{"compound": "SrCdHf2O6", "space_group": "R3", "method": "G0W0 with spin-orbit coupling", "calculated E_gap [eV]": 4.8}
{"compound": "ZnGeF6", "space_group": "R-3", "method": "r2SCAN", "calculated E_gap [eV]": 5.5}
{"compound": "niobium pentabromide (NbBr₅)", "space_group": "#2", "method": "HSE06", "calculated E_gap [eV]": 2.5, "lab value": "NbBr5 (phase not stated): band gap 2.0 eV"}
{"compound": "Ni₂TeSe", "space_group": "#187", "method": "r2SCAN", "calculated E_gap [eV]": 0.0}
{"compound": "PtSnS", "space_group": "R3", "method": "HSE06", "calculated E_gap [eV]": 1.2}
{"compound": "Ba₂ZrSnO₆", "space_group": "#225", "system": "+3.6% [001]/[110] shear strain", "method": "HSE06@PBE", "calculated E_gap [eV]": 6.0, "lab value": "unstrained BaZr0.5Sn0.5O3 (alloy, Pm-3m): band gap 4.2 eV (UV-vis diffuse reflectance at room temperature)"}
{"compound": "CsRbTe₂", "space_group": "#123", "method": "HSE06", "calculated E_gap [eV]": 0.7}
{"compound": "Sr₃Cr₂O₈", "space_group": "#166", "method": "r2SCAN", "calculated E_gap [eV]": 0.0}
{"compound": "zinc cyanamide (ZnCN₂)", "space_group": "#131", "method": "HSE06", "calculated E_gap [eV]": 3.5, "lab value": "ZnCN2 (I-42d): band gap 4.32 eV (indirect gap)"}
{"compound": "PbLa₂S₄", "space_group": "#17", "method": "HSE06 with spin-orbit coupling", "calculated E_gap [eV]": 2.2}
{"compound": "cobaltite (cobalt sulfarsenide)", "method": "HSE06", "calculated E_gap [eV]": 1.8, "lab value": "band gap 0.75 eV (cobaltite, 298 K)"}
{"compound": "zinc-blende aluminum phosphide", "space_group": "#216", "method": "GW (G0W0@PBE)", "calculated E_gap [eV]": 2.4, "lab value": "band gap 2.42 eV (298 K)"}
{"compound": "scandium oxyiodide (ScOI)", "space_group": "#59", "method": "HSE06", "calculated E_gap [eV]": 3.1}
{"compound": "CsTlF₂", "space_group": "#227", "method": "PBE0", "calculated E_gap [eV]": 5.8}
{"compound": "CrB-type calcium monosilicide", "method": "WC", "calculated E_gap [eV]": 0.0}
{"compound": "LiSr2MnH6", "space_group": "Fm-3m", "method": "HSE06", "calculated E_gap [eV]": 3.4}
{"compound": "GeHfO₄", "space_group": "#65", "method": "GW (G0W0@PBE)", "calculated E_gap [eV]": 3.4}
{"compound": "Na₂HgO₂", "space_group": "#139", "method": "PBEsol", "calculated E_gap [eV]": 1.7}
{"compound": "CsBiHgSe₃", "space_group": "#63", "method": "r2SCAN+rVV10", "calculated E_gap [eV]": 1.4}
{"compound": "marcasite-type osmium ditelluride", "method": "r2SCAN+rVV10", "calculated E_gap [eV]": 0.8}
{"compound": "zinc-blende cadmium selenide", "system": "biaxial ε∥ = +0.8%, (001) plane", "method": "vdW-DF-cx", "calculated E_gap [eV]": 0.4, "lab value": "unstrained CdSe (zincblende, F-43m): band gap 1.67 eV"}
{"compound": "MgCoRhO₄", "space_group": "#74", "method": "DD-r2SCANH with spin-orbit coupling", "calculated E_gap [eV]": 3.0}
{"compound": "BaSrSnS₄", "space_group": "#40", "method": "HSE06", "calculated E_gap [eV]": 3.5}
{"compound": "Fe2GaVO6", "space_group": "R3", "method": "r2SCAN+U", "calculated E_gap [eV]": 1.0}
{"compound": "KMn₂O₄", "space_group": "#15", "method": "r2SCAN+U", "calculated E_gap [eV]": 1.6}
{"compound": "rhombohedral aluminum carbide", "system": "5 GPa", "method": "PBE", "calculated E_gap [eV]": 1.3, "lab value": "Al4C3 (R-3m) at ambient pressure: band gap 2.0 eV (approximate value)"}
{"compound": "zinc-blende BeSe", "space_group": "F-43m", "method": "HSE06+D3(BJ)", "calculated E_gap [eV]": 3.5, "lab value": "band gap 4.2 eV"}
{"compound": "aluminum antimonide (AlSb)", "space_group": "#216", "system": "biaxial ε∥ = -3%, (110) plane", "method": "PBEsol", "calculated E_gap [eV]": 0.5, "lab value": "unstrained AlSb (F-43m): band gap 1.58 eV (indirect)"}
{"compound": "CaCeSi₄", "space_group": "#191", "method": "r2SCAN", "calculated E_gap [eV]": 0.0}
{"compound": "RbSbB₂O₆", "space_group": "#9", "method": "G0W0 with spin-orbit coupling", "calculated E_gap [eV]": 6.0}
{"compound": "MgTe", "space_group": "F-43m", "method": "HSE06", "calculated E_gap [eV]": 3.3, "lab value": "band gap 3.5 eV (quoted in the Experimental column of Table 1)"}
{"compound": "PtSnO₂", "space_group": "#166", "method": "r2SCAN", "calculated E_gap [eV]": 0.0}